intermetallic Ti2Pt2GaBi (I-42d) by r2SCAN → conduction-band effective mass 0.99 m_0
Cs2HgO2(001) (I4/mmm)/AlP(100) (F-43m) heterostructure by r2SCAN+rVV10 with HSE06 band edges → barrier height for holes going from the film to the substrate 1.26 eV, barrier height for electrons going from the substrate to the film 2.40 eV
calcium iron arsenide (CaFe6As4) (P-6m2) by r2SCAN → elastic constant C11 160 GPa, elastic constant C12 39.3 GPa, elastic constant C13 42.2 GPa, elastic constant C33 167 GPa, elastic constant C44 48.3 GPa
CuAu-ordered GaAs0.5P0.5, As self-interstitial (As_i) by r2SCAN with HSE06 band edges → number of unpaired electrons in the +1 charge state 0.00, number of unpaired electrons in the 0 charge state 1, number of unpaired electrons in the -1 charge state 0.00
zinc-blende GaSb (F-43m), Ga on Sb's site by HSE06 (remark: Ga_Sb(0) may not be converged; shallow levels aren't counted) → highest stable charge state q_max 0 e
intermetallic BaPdSnBi (Cmcm) by r2SCAN+rVV10 → spectral reflectance R(λ) at 450 nm 42 %, spectral reflectance R(λ) at 550 nm 52 %, spectral reflectance R(λ) at 633 nm 55 %, spectral reflectance R(λ) at 650 nm 55 %
lanthanum molybdenum oxide (La2MoO6) (C2/c) by r2SCAN → wavenumber of the most intense infrared band 700 cm⁻¹, infrared intensity IIR of the strongest IR-active phonon 1365 km/mol, total infrared absorption intensity 9070 km/mol, max. polar LO freq. 869 cm⁻¹
ScBC (Immm) by r2SCAN → real part of the dielectric function at 633 nm -2.2, imaginary permittivity ε″ at 633 nm 19
rubidium lutetium oxide (RbLuO2) (R-3m), O vacancy (VO) by HSE06 (remark: further charges may be stable) → (2+/1+) CTL above the VBM 2.48 eV, (2+/1+) CTL below the CBM 2.54 eV, (1+/0) CTL above the VBM 3.85 eV, (1+/0) CTL below the CBM 1.17 eV
intermetallic PdGa2Sn (P21/m) by r2SCAN → CIELAB lightness L* 88, CIELAB a* 1, b* 1, C* (CIELAB color) 1
Tl2CaO2 (R-3m), at 300 K by r2SCAN+rVV10 → κL ∥ a (within one 100 nm grain) 4.7 W/(m·K), grain-interior phonon thermal conductivity parallel to b at 100 nm grain size 4.7 W/(m·K), lattice thermal conductivity along the c axis within a single 100 nm grain 0.63 W/(m·K)
silver zirconium sulfide (AgZr4S8) (R-3m) by r2SCAN → real part of the dielectric function at 633 nm 11, imaginary permittivity ε″ at 633 nm 1.5
intermetallic BaPdInGa (R3m) by N12 → D(E) averaged from about 0.2 eV below to about 0.2 eV above EF 0.739 states/eV per atom, mean magnitude of the group velocity on the Fermi surface 4.199 10⁵ m/s
double perovskite Ba2InSbO6 by r2SCAN → highest phonon frequency ω_max 750 cm⁻¹, first moment of the normalized phonon density of states 291 cm⁻¹, Debye characteristic temperature from the first moment of the phonon spectrum 558 K, largest frequency gap in the phonon band structure 71 cm⁻¹, zero-point energy (ZPE) 54.1 meV per atom, specific heat cv at 298 K 0.339 J/(g K)
ScGeBiTe4 (R3m), isolated sheet, 1 monolayer by r2SCAN+rVV10 (remark: doubtful) → surface ionization potential 6.02 eV
Hg3Te2Br2 (I213) by HSE06 → theoretical bandgap energy 2.55 eV [experiment: band gap 2.5 eV]